First-principles data

Crystal & Symmetry & System & Functional & Result & measured \\
\hline
Ba3As2P & P-62m & neutral Ba vacancy (site 1 of 2), 36-atom cell & r2SCAN+D3(BJ) & theoretical widest gap near the Fermi level 0.245 eV; theoretical gap between filled and empty levels 0.058 eV & - \\
In8Te3Se4S & Pm & - & HSE06+D3(BJ) & theoretical widest gap near the Fermi level 1.083 eV; theoretical gap between filled and empty levels 1.083 eV & - \\
SnTe & Pnma & - & r2SCANh & theoretical widest gap near the Fermi level 0.708 eV; theoretical gap between filled and empty levels 0.708 eV & SnTe (NaCl type, Fm-3m): band gap = 0.18 eV (at L) \\
Pb7S4Se3 & Cm & neutral Se vacancy (site 2 of 3), 42-atom cell & HSE06 & theoretical widest gap near the Fermi level 0.540 eV; theoretical gap between filled and empty levels 0.540 eV & - \\
Ga4P2AsSb & P-4m2 & neutral As antisite on the P site, 32-atom cell & DD-r2SCANH & theoretical widest gap near the Fermi level 1.278 eV; theoretical gap between filled and empty levels 1.278 eV & - \\
double perovskite MgLa2GeO6 & - & Sb at the Mg position, 1 in 7 & HSE06 & theoretical widest gap near the Fermi level 1.606 eV; theoretical gap between filled and empty levels 1.409 eV; net spin moment of the cell 1 μB; largest spin moment on one atom 0.160 μB & - \\
YCuOSe & P4/nmm & Zn at the Cu position, 1 in 8 & vdW-DF3-opt1 & theoretical widest gap near the Fermi level 0.933 eV; theoretical gap between filled and empty levels 0.000 eV & undoped YCuOSe (tetragonal, P4/nmm): optical gap = 2.58 eV (powder, direct, diffuse reflection) \\
PbCd3SSe3 & Pmm2 & Cu at the Pb position, 1 in 4 & PBEsol & theoretical widest gap near the Fermi level 0.662 eV; theoretical gap between filled and empty levels 0.000 eV & - \\
Na3Ca3AlAs4 & P63mc & - & r2SCAN50 & theoretical widest gap near the Fermi level 3.603 eV; theoretical gap between filled and empty levels 3.603 eV & - \\
CdHgS2 & P3m1 & - & HSE06 & theoretical widest gap near the Fermi level 1.131 eV; theoretical gap between filled and empty levels 1.131 eV & - \\
SrCaZnPAs & Cmc21 & - & optB88-vdW & theoretical widest gap near the Fermi level 0.876 eV; theoretical gap between filled and empty levels 0.876 eV & - \\
CdNiC2O6 & R-3 & - & HSE06 & theoretical widest gap near the Fermi level 5.191 eV; theoretical gap between filled and empty levels 5.191 eV; largest spin moment on one atom 1.772 μB & - \\
Mg2CuTeO6 & P1 & - & HSE06 & theoretical widest gap near the Fermi level 3.598 eV; theoretical gap between filled and empty levels 3.598 eV; largest spin moment on one atom 0.779 μB & - \\
ordered In0.625Ga0.375Se & Pm & - & HSE06+D3(BJ) & theoretical widest gap near the Fermi level 1.211 eV; theoretical gap between filled and empty levels 1.211 eV & - \\
Ca2Sb2O7 & Imma & P substituting for O (2-fold site), 1 in 28 & HSE06 & theoretical widest gap near the Fermi level 1.627 eV; theoretical gap between filled and empty levels 1.627 eV; net spin moment of the cell 1 μB; largest spin moment on one atom 0.487 μB & Ca2Sb2O7 (Imma): optical gap = 4.5 eV (from a Tauc plot, at an unstated temperature, by diffuse reflectance, on a powder) \\
Li2PbGeCl6 & R3 & neutral Ge-on-Cl antisite (site 2 of 2), 40-atom cell & BEEF-vdW & theoretical widest gap near the Fermi level 1.500 eV; theoretical gap between filled and empty levels 0.808 eV & - \\
BeP2 & C2/c & Rh substituting for P (site 1 of 5), 1 in 16 & evGW0@r2SCAN & theoretical widest gap near the Fermi level 1.372 eV; theoretical gap between filled and empty levels 1.372 eV & - \\
Mg2HfTiN4 & P2/m & Zr at the Hf position, 1 in 4 & r2SCAN & theoretical widest gap near the Fermi level 0.934 eV; theoretical gap between filled and empty levels 0.934 eV & - \\
Hg2SiS4 & I-4 & - & r2SCAN+D4 & theoretical widest gap near the Fermi level 1.600 eV; theoretical gap between filled and empty levels 1.600 eV & - \\
ordered CdS0.125Te0.875 & Amm2 & neutral S antisite on the Te site (site 2 of 4), 32-atom cell & HSE06 & theoretical widest gap near the Fermi level 1.175 eV; theoretical gap between filled and empty levels 1.175 eV & - \\
RbZn4P3 & R-3m & Sb at the P position (4-fold site), 1 in 12 & DD-r2SCANH & theoretical widest gap near the Fermi level 0.997 eV; theoretical gap between filled and empty levels 0.997 eV & - \\
scheelite CaWO4 & - & Bi at the Ca position, 12.5% Bi & HISS & theoretical widest gap near the Fermi level 4.718 eV; theoretical gap between filled and empty levels 0.000 eV; net spin moment of the cell 1 μB; largest spin moment on one atom 0.202 μB & - \\
Y2ScAlO6 & P21/c & Lu at the Y position, 1 in 8 & PBEsol & theoretical widest gap near the Fermi level 4.539 eV; theoretical gap between filled and empty levels 4.539 eV & - \\
alpha-Zn3P2 & P42/nmc & Au substituting for Zn (site 2 of 3), 1 in 24 & r2SCAN & theoretical widest gap near the Fermi level 0.482 eV; theoretical gap between filled and empty levels 0.000 eV & undoped Zn3P2 (P42/nmc): band gap = 1.5 eV \\